Simulation summary

When K3SbSe3 (P2_13) is calculated with r2SCAN+rVV10, the calculated smallest direct gap is 2.64 eV.

We ran HSE on La(CN2)Cl (Pnma) and found that its calculated smallest direct gap is 5.03 eV.

We ran HSE on Ba3Ti2O7 (Fmm2) and found that its calculated smallest direct gap is 4.04 eV.

When ZnIr2Te4 (Fd-3m) is calculated with HSE, the calculated smallest direct gap is 1.40 eV.

When InSe (rhombohedral, R3m) is measured, the smallest direct gap is 1.35 eV. When monoclinic InSe (C2/m) is calculated with HSE, the calculated smallest direct gap is 1.68 eV.

We ran GGA-PBE on KTiMnH7 (C2/m) and found that its calculated smallest direct gap is 0.19 eV.

When Ni3Fe2Te2O12 (R3) is calculated with r²SCAN, the calculated smallest direct gap is 0.88 eV.

We ran r2SCANh on K2ZrAs2O6 (R-3m) and found that its calculated smallest direct gap is 4.55 eV and its ρ is 4.01 g cm⁻³.

We ran r2SCAN+rVV10 on ZrO(ClO2)2 (P4bm) and found that its calculated smallest direct gap is 2.77 eV.

When Rb3AuSn2O3 (P-3m1) is calculated with HSE, the calculated smallest direct gap is 1.87 eV.

When AgO (P2_1/c) is calculated with HSE, the calculated smallest direct gap is 1.09 eV.

We ran r²SCAN on Mn4NiSiP4 (I-42m) and found that its calculated smallest direct gap is 0.20 eV.

We ran HSE on CaGeF6 (R-3) and found that its calculated smallest direct gap is 8.83 eV, its ρ is 2.90 g cm⁻³ and its energy relative to the most stable decomposition products is -60 meV per atom.

When Pb2CrS2Br2 (I4/mmm) is calculated with HSE, the calculated smallest direct gap is 1.61 eV.

When ThTaO3(BO3) (Cmcm) is calculated with HSE, the calculated smallest direct gap is 5.46 eV.

We ran r2SCAN+U on FeBrF2 (Immm) and found that its calculated smallest direct gap is 2.03 eV.

We ran r²SCAN on Li2SnGe2O7 (C2/c) and found that its calculated smallest direct gap is 3.27 eV.

When Cs2GeCl2F4 (I4/mmm) is calculated with HSE, the calculated smallest direct gap is 6.04 eV.

Experiment gives SnSe (Pnma) a smallest direct gap of 1.3 eV (bulk) and a density of 6.18 g/cm³ (orthorhombic distorted rock salt, 300 K). When SnSe (Pnma) is calculated with HSE06+D3, the calculated smallest direct gap is 0.74 eV, the ρ is 6.53 g cm⁻³ and the energy relative to the most stable decomposition products is -118 meV per atom.

We ran HSE06+D3 on Li4NbSe2Cl3 (R3m) and found that its calculated smallest direct gap is 1.83 eV, its ρ is 4.02 g cm⁻³ and its energy relative to the most stable decomposition products is 20 meV per atom.

When (SOCl2)2(Cl2) (C2/m) is calculated with r2SCAN+D4, the calculated smallest direct gap is 3.20 eV.

We ran HSEsol on Rb2LiAs7 (R3) and found that its calculated smallest direct gap is 1.95 eV, its ρ is 3.60 g cm⁻³ and its energy relative to the most stable decomposition products is 73 meV per atom.

We ran r²SCAN on CoFeVO4 (Cm) and found that its calculated smallest direct gap is 0.43 eV.

Experiment gives Cu2ZnSiS4 (Pmn21) a smallest direct gap of 3.32 eV (wurtz-stannite, 300 K) and a density of 3.97 g/cm³ (orthorhombic wurtz-stannite, calculated from X-ray cell). We ran r2SCANh on orthorhombic Cu2ZnSiS4 and found that its calculated smallest direct gap is 2.53 eV, its ρ is 4.03 g cm⁻³ and its energy relative to the most stable decomposition products is -22 meV per atom.

We ran HSE on double perovskite Sr2AlTaO6 (Fm-3m) and found that its calculated smallest direct gap is 5.23 eV and its calculated band gap including spin-orbit coupling is 5.13 eV.

We ran r2SCAN+rVV10 on defect chalcopyrite HgGa2Te4 and found that its calculated smallest direct gap is 1.15 eV.

In the lab, ThNF (R-3m) shows a band gap of 3.0 eV (approximate experimental value). We ran HSE on ThNF (Pmmn) and found that its calculated smallest direct gap is 2.88 eV, its ρ is 9.05 g cm⁻³ and its energy relative to the most stable decomposition products is 125 meV per atom.

We ran r²SCAN on BaH(BH4) (R3m) and found that its calculated smallest direct gap is 3.97 eV.

When LiAuI4 (P21/c) is calculated with HSE, the calculated smallest direct gap is 1.37 eV.

We ran HSE on Pa2ZnAs4 (I-42d) and found that its calculated smallest direct gap is 0.39 eV.

When BaHgAsH (P3m1) is calculated with HSE, the calculated smallest direct gap is 0.55 eV, the ρ is 7.40 g cm⁻³ and the energy relative to the most stable decomposition products is 5 meV per atom.

When BaCaSnS4 (Ama2) is calculated with GGA-PBE, the calculated smallest direct gap is 2.48 eV.